Q: What does PET-OMat-S (machine-learned potential) give for orthorhombic BaGa₂Te₄ in Cccm?
A: The atomic volume is 36.9 Å³ per atom.

Q: What does r2SCAN+rVV10 give for Y2Pt2Te5 in R-3?
A: The atomic volume is 30.4 Å³ per atom.

Q: What does DFT (r2SCAN) give for tetragonal AcZn₂PN₄ in I-42m?
A: The atomic volume is 12.5 Å³ per atom.

Task: estimate the PET-OMAD-S (machine-learned potential) result for Cs2TeSeS4 in P1.
Answer: atomic volume 32.9 Å³ per atom

Task: estimate the PET-OMAD-S (machine-learned potential) result for tetragonal Tl₂PBi in I-42d.
Answer: atomic volume 32.9 Å³ per atom

Task: estimate the r2SCAN+rVV10 result for rhombohedral Gd₂GeAt₂ in R-3m.
Answer: atomic volume 34.6 Å³ per atom

Experiment gives LiV3O8 (P21/m) a volume of 11.48 Å³/atom (diffraction).
Q: What does r2SCAN+D4 give for monoclinic LiV₃O₈ in P2₁/m?
A: The atomic volume is 11.1 Å³ per atom.

In experiments on SrSO4 (Pnma), the volume is 12.78 Å³/atom (diffraction).
Q: What does PET-MAD (a learned potential that was trained on r2SCAN), at its own relaxed structure and not DFT's give for celestite (SrSO₄)?
A: The atomic volume is 12.8 Å³ per atom.

In experiments on CH4N2O (P-421m), the volume is 9.11 Å³/atom (293 K, diffraction).
Task: estimate the HSE06+D3 result for urea (CH₄N₂O) in P-42₁m.
Answer: atomic volume 8.9 Å³ per atom

Task: estimate the DFT (r2SCAN) result for ScNiRuIn in F-43m.
Answer: atomic volume 15.8 Å³ per atom

Experiment gives YCo2 (Fd-3m) a volume of 15.65 Å³/atom (diffraction).
Task: estimate the DFT (r2SCAN) result for cubic Laves phase YCo₂.
Answer: atomic volume 15.4 Å³ per atom

Q: What does DFT (r2SCAN) give for tetragonal NiPdAl₂ in P4/mmm?
A: The atomic volume is 13.0 Å³ per atom.

Q: What does DFT (PBEsol) give for hexagonal ZrCu₂Si in P6₃/mmc?
A: The atomic volume is 14.4 Å³ per atom.

Q: What does AM05 give for AlInGa4PAs5 in Pmm2?
A: The atomic volume is 23.2 Å³ per atom.

Q: What does r2SCAN+rVV10 give for Sn2TeSe in R3m?
A: The atomic volume is 29.4 Å³ per atom.

Q: What does optB88-vdW give for monoclinic HfZrPt₂Se₄Te₄ in C2/m?
A: The atomic volume is 26.5 Å³ per atom.

Task: estimate the r2SCANh result for orthorhombic Ba(ClO₃)₂ in Fdd2.
Answer: atomic volume 16.9 Å³ per atom

In the lab, Cu3(AsO4)2 (P21/c) shows a volume of 11.89 Å³/atom (diffraction).
Task: estimate the DFT (r2SCAN) result for lammerite-beta (Cu₃(AsO₄)₂).
Answer: atomic volume 11.9 Å³ per atom

Task: estimate the DFT (PBEsol) result for tetragonal Rh₄Fe in I4/mmm.
Answer: atomic volume 13.1 Å³ per atom

Q: What does r2SCAN+rVV10 give for orthorhombic Ca₂ZnBi₂ in Cmc2₁?
A: The atomic volume is 29.1 Å³ per atom.

Task: estimate the DFT (r2SCAN) result for monoclinic TiCo₃P₂ in C2/m.
Answer: atomic volume 11.5 Å³ per atom

Q: What does DFT (r2SCAN) give for hexagonal BaO in P6₃mc?
A: The atomic volume is 26.0 Å³ per atom.

Task: estimate the PET-OMat-S (machine-learned potential) result for hexagonal YNiBi in P6₃/mmc.
Answer: atomic volume 22.4 Å³ per atom

Task: estimate the SCAN result for cubic MgZrNi₂ in Fm-3m.
Answer: atomic volume 14.7 Å³ per atom